crystal; symmetry; case; method; calculated Eg (direct) [eV]; measured
LiO2Cl; Cmcm; -; rev-vdW-DF2; 2.561; -
HfTi2S6; P-31m; -1.5% biaxial strain in the (0001) plane, other dimensions held; B1WC; 1.570; -
GaTe; R-3m; sheet, 1 layer; DFT (r2SCAN); 2.134; GaTe (P63/mmc): smallest direct gap 1.45 eV (film, optical transmission)
ZnKN3O6; R3, No. 146; fixed KCdN3O6 cell; CAM-B3LYP; 7.726; -